triclinic C6H6Cl6FeO9Ru2 [P-1, no. 2], at 1.5 GPa by HSE06 hybrid DFT → largest local magnetic moment (spin contribution) 3.541 μ_B
CsK2RhO2 [I4/mmm], +3% biaxial strain in the (001) plane by HSE06 hybrid DFT → largest local magnetic moment (spin contribution) 1.467 μ_B, E_strained − E_unstrained 5.089 meV per atom, average in-plane stress (tensile positive) 1.214 GPa
FePb2TaO6 [I4/m] by DFT (PBEsol) (remark: not the ground state) → largest local magnetic moment (spin contribution) 3.920 μ_B [experiment: FePb2TaO6 (alloy, R3m): ordered moment 3.08 μB (for Fe, 10 K, neutron powder diffraction)]
orthorhombic FeWO4Cl [Pmmn, no. 59], AFM ↑↓↑↓ by rMS-RPBEl → largest local magnetic moment (spin contribution) 4.040 μ_B, total energy with respect to the ferromagnetically initialised state -11.35 meV per Fe atom
orthorhombic ordered CrSeCl0.5I0.5 [Pmm2, no. 25], (001) in-plane biaxial strain of +2% by LDA+U → largest local magnetic moment (spin contribution) 3.125 μ_B
MnFe2Al [I4/mmm] by AM05+SOC → largest local magnetic moment (spin contribution) 2.204 μ_B, largest single-atom μ_orb (magnitude) 0.008 μ_B
monoclinic VPt3S3Se5 [Cm, no. 8], free-standing 2D crystal, 2-layer slab by rVV10 → largest local magnetic moment (spin contribution) 1.068 μ_B
rhombohedral AcCuF6 [R-3m, no. 166], (11-20) face, film 7.1 angstroms in thickness by vdW-DF2 → largest local magnetic moment (spin contribution) 1.083 μ_B
monoclinic gadolinium pyrosilicate [C2/m, no. 12] by r2SCAN meta-GGA → largest local magnetic moment (spin contribution) 6.752 μ_B
rhombohedral K2MnGeF6 [R-3, no. 148], (0001) in-plane biaxial strain of +2% by DD-RSH-CAM → largest local magnetic moment (spin contribution) 4.720 μ_B
monoclinic ordered Sr0.5Ca0.5Ni2F6 [C2/m, no. 12] by LDA+U → largest local magnetic moment (spin contribution) 1.730 μ_B
rhombohedral KNdO2 [R-3m, no. 166], (10-10) in-plane biaxial strain of +1.5% by MS-PBEl → largest local magnetic moment (spin contribution) 2.649 μ_B
clinopyroxene NaFeGe2O6, (001) face, film 10.5 angstroms in thickness by DFT (PBEsol) (remark: not the ground state) → largest local magnetic moment (spin contribution) 3.738 μ_B
double perovskite Sr2GdRuO6 by SCAN+rVV10 (remark: not the ground state) → largest local magnetic moment (spin contribution) 6.842 μ_B
Li3NdBi2 [P-3m1], (10-10) surface, 8.1 Å film by DFT (PBEsol) → largest local magnetic moment (spin contribution) 3.332 μ_B
orthorhombic CoAl2SeO8 [Cmmm, no. 65] by MS1 → largest local magnetic moment (spin contribution) 0.688 μ_B
monoclinic UVMoO6 [Cm, no. 8] by HSE06 hybrid DFT → largest local magnetic moment (spin contribution) 1.811 μ_B
tetragonal MnZn3Te4 [P-42m, no. 111] by r2SCAN meta-GGA → largest local magnetic moment (spin contribution) 4.295 μ_B
cubic V4CuTe8 [F-43m, no. 216] by HSE03 → largest local magnetic moment (spin contribution) 1.957 μ_B